Computed values

Formula & Space group & Case & observed & Method & Volume [Å³/atom] \\
\hline
RaSr$_{2}$Se$_{3}$ & P$\bar{3}$m1 & +2% (11$\bar{2}$0) biaxial strain & - & r²SCAN+D3(BJ)-ATM & 34.2 \\
CrAu$_{6}$In & P4/mmm & ↑↓↑↓ spin stacking of (001) planes & - & DFT-PBEsol & 17.2 \\
Rb$_{2}$SnAs$_{2}$ & Ibam & - & volume 36.15 Å³/atom (diffraction) & PET-OMat-S (machine-learned potential) & 38.4 \\
Cs4TlZr7Ti4Nb7O42 & P1 & - & - & r²SCANh & 17.1 \\
HfTiPd2W2 & Imm2 & +2.25% uniaxial strain along [010] & - & DFT-PBEsol & 16.9 \\
LiMg$_{2}$GaTe$_{4}$ & Pmn2$_{1}$ & - & - & r²SCAN+rVV10 & 31.6 \\
C4H2F2N2O3 & P212121 & - & volume 11.04 Å³/atom (294 K, diffraction) & r²SCAN+rVV10 & 10.2 \\
PtNi$_{4}$ & Immm & - & - & DFT-PBEsol & 11.4 \\
h-boron nitride & - & - & volume 9.04 Å³/atom (diffraction) & DFT (LDA) & 8.8 \\
YB & Cmcm & - & - & DFT-r2SCAN & 18.5 \\
Mg$_{2}$TeO$_{5}$ & C2/c & - & - & DFT-r2SCAN & 11.0 \\
ordered Sr$_{0.5}$Ca$_{0.5}$PdAl$_{3}$ & Amm2 & - & - & DFT-HSE06 & 20.3 \\